First-principles data

Formula & Space group & System & Functional & Result \\
\hline
ScPSe$_3$S & P-1 & - & r²SCAN+rVV10 & ΔE$_f$ -0.92 eV per atom \\
RaMg$_2$Sb$_2$ & P-3m1 & 121Sb Mössbauer effect & r²SCAN+rVV10 & Sb Mössbauer isomer shift with respect to InSb 1.39 mm/s; quadrupolar coupling constant at the Sb nucleus 0.33 mm/s; electric field gradient V$_{zz}$ at Sb -0.75 ×10²¹ V/m²; quadrupole asymmetry parameter for antimony 0.00 \\
In$_2$Ga$_3$P$_3$Bi$_2$ & R3m & on the lattice of In2Ga3As3Bi2 & PET-MAD-S 1.6 (machine-learned potential) & lowest Γ-point phonon frequency excluding acoustic modes (imaginary reported as negative) 29.32 cm⁻¹ \\
beta-strontium aluminate & P6$_3$ & pH: 7 & a Pourbaix diagram (r²SCAN, with tabulated energies of ions and oxides) & aqueous decomposition free energy ΔG$_{pbx}$ at 1.23 V and pH 7 0.20 eV per atom; proportion of atoms other than O and H forming aqueous or gaseous species at 1.23 V and pH 7 33 % \\
Y$_6$Rh$_2$AsTe$_3$ & C2/m & - & r²SCAN+rVV10 & resistivity × MFP, worst axis 32.9 ×10⁻¹⁶ Ω m² \\
La$_2$Pt$_5$B & I4mm & - & DFT-r2SCAN & ω$_p$ 4.20 eV; square root of the mean-square Fermi velocity 7.68 ×10⁵ m/s; resistivity–mean free path product (ρλ) 22.2 ×10⁻¹⁶ Ω m²; minimum plasma energy ħω_p 2.42 eV; Drude plasma energy (maximum over directions) 4.86 eV; ρλ product along the best axis 16.9 ×10⁻¹⁶ Ω m² \\
BaAu2 & I41/amd & - & DFT-r2SCAN & Ba 5d projected DOS at the Fermi level (states/eV per Ba atom) 0.49; Au 5d projected DOS at the Fermi level (states/eV per Au atom) 0.052 \\
CuTiO$_3$ (copper titanate) & Cm & - & r²SCAN+U & mean atomic volume 10.1 A^3/atom \\